revTPSS predicts that La7Mg5Hf3TaO24 (P1) has an E_form of -3.3 eV atom⁻¹.

r²SCAN+rVV10 gives C14H19N3O3 (P-1) an E_form of -0.2 eV atom⁻¹.

DFT (PBEsol) predicts that Ti4ZrMo3C4 (R3m) has an E_form of -0.5 eV atom⁻¹.

r2SCAN meta-GGA gives MgNi5 (Cmmm) an E_form of 0.0 eV atom⁻¹.

r²SCAN+rVV10 gives PdPtCl6 (C2/m) an E_form of -0.6 eV atom⁻¹.

r2SCAN meta-GGA gives tungstic oxide (P63) an E_form of -2.3 eV atom⁻¹. As measured, WO3 (P21/c) has a formation enthalpy of -844.3 kJ/mol (298 K).

DFT-LDA predicts that MoAgCu2 (Pmm2) has an E_form of 0.4 eV atom⁻¹.

r²SCAN+rVV10 gives C24H10Br2F8N4 (P-1) an E_form of -0.2 eV atom⁻¹.

r2SCAN meta-GGA gives BaMo2O6 (P4/m) an E_form of -2.5 eV atom⁻¹.

r2SCAN meta-GGA gives ScHfPt4Al2 (P-6m2) an E_form of -1.2 eV atom⁻¹.

r2SCAN meta-GGA gives Hf3BSe3 (P21/m) an E_form of -1.3 eV atom⁻¹.

r²SCAN+U predicts that Ba3LaMn2O8 (Amm2) has an E_form of -2.8 eV atom⁻¹.

HSE06 hybrid DFT gives GaNb3S6 (P6322) an E_form of -1.2 eV atom⁻¹.

DFT (PBEsol) predicts that B2 RuGa (Pm-3m) has an E_form of -0.3 eV atom⁻¹. As measured, it has a formation enthalpy of -70.8 kJ/mol, or -0.3669 eV/atom (powder, high-temperature direct synthesis calorimetry).

r2SCAN meta-GGA predicts that KCm(NH2)4 (C2/c) has an E_form of -0.6 eV atom⁻¹.

r2SCAN meta-GGA gives β-brass (CuZn) (Pm-3m) an E_form of -0.1 eV atom⁻¹. In the lab, it shows a formation enthalpy of -24.1 kJ/mol, or -0.125 eV/atom (ordered).

optPBE-vdW gives RbMgInBr6 (P312) an E_form of -1.6 eV atom⁻¹.

AM05 predicts that Zr2PdNiCu2In2 (P-4m2) (remark: doubtful: it includes the strain energy of another functional's geometry) has an E_form of -0.4 eV atom⁻¹.

r2SCAN meta-GGA predicts that Pd6AuZn2 (Fmmm) has an E_form of -0.3 eV atom⁻¹.

HSE06+D3 gives wurtzite ZnO (P63mc) an E_form of -1.5 eV atom⁻¹. Measurements on ZnO (P63mc) find a formation enthalpy of -350.46 kJ/mol (single crystal, 298.15 K, calorimetry).

r²SCAN+rVV10 predicts that Lu(SH)S (Cmc21) has an E_form of -1.5 eV atom⁻¹.

r²SCAN+rVV10 predicts that PbBiTe3 (P21/m) has an E_form of -0.3 eV atom⁻¹.

r²SCAN+rVV10 predicts that LiHgI3 (I-4) has an E_form of -0.7 eV atom⁻¹.

r2SCAN meta-GGA predicts that Mg3SeS2 (P-3m1) has an E_form of -1.6 eV atom⁻¹.